Computed values

[r2SCAN] Ir4AlB3 (No. 47): ρ × λ (worst axis) = 29.1 ×10⁻¹⁶ Ω m²
[LDA] La2NiCuGe2 (No. 187), (11-20) surface plane, 8.3-Å-thick slab: electronic density of states near the Fermi level (within about 0.2 eV) = 0.878 states/eV per atom
[GW (G0W0 from r2SCAN)] CuAu-ordered CuGaS2 (P-4m2): computed bandgap energy = 1.33 eV; vs experiment: CuGaS2 (I-42d): band gap = 2.53 eV (with an exciton binding energy of 29 meV added, extrapolated to 0 K, by photoluminescence, on a single crystal)
[r2SCAN] BaCuAg (No. 119): free-carrier plasma frequency = 3.49 eV, rms Fermi velocity ⟨v_F²⟩^(1/2) = 5.09 ×10⁵ m/s, λ × ρ0 = 22.8 ×10⁻¹⁶ Ω m², lowest Drude plasma frequency = 3.07 eV, largest principal plasma frequency = 4.20 eV, product of bulk resistivity and mean free path (ρ0λ) along the optimal axis = 15.7 ×10⁻¹⁶ Ω m²
[r2SCAN] Rb3Y(AsO4)2 (No. 164): nearest-neighbour As–O distance = 1.65 angstrom, nearest-neighbour Y–O distance = 2.24 angstrom, nearest-neighbour Rb–O distance = 2.68 angstrom
[r2SCAN + spin-orbit coupling] Ba3Mo2O9 (No. 167), holes (remark: The holes are so heavy that they may hop rather than move in bands, which the calculation assumes): peak thermoelectric power factor per relaxation time at 300 K = 5.5 ×10¹⁰ W/(m K² s), peak thermoelectric power factor per relaxation time at 600 K = 5.8 ×10¹⁰ W/(m K² s), peak thermoelectric power factor per relaxation time at 900 K = 5.6 ×10¹⁰ W/(m K² s)
[r2SCAN+U] Ba2Cu7(AsO4)6 (No. 2): computed smallest direct gap = 2.11 eV
[r2SCAN] Li16Nb2ON8 (R-3): elastic tensor component C15 = 21.3 GPa
[r2SCAN+rVV10] ordered TlI0.2Br0.8 (No. 139): formation energy from the elements = -0.87 eV per atom
[HSE06] InUBr6 (No. 12): computed smallest direct gap = 1.49 eV
[r2SCAN+rVV10] Ba2HoInS5 (No. 36): electron DOS mass mde = 0.36 m_0, effective conduction band density of states (300 K) = 5.5e+18 cm^-3, energy separation to the next conduction band = 0.31 eV, hole effective mass mp* = 1.4 m_0, density-of-states mass md* for holes = 1.7 m_0, effective density of states in the valence band at 300 K = 5.6e+19 cm^-3
[r2SCAN] HfZr2NiRh2In3 (No. 38): shear modulus = 60.0 GPa, elastic modulus = 158 GPa, Poisson ratio = 0.32, density = 9.80 g/cm^3, inverse volume compressibility = 145 GPa, A^U = 0.43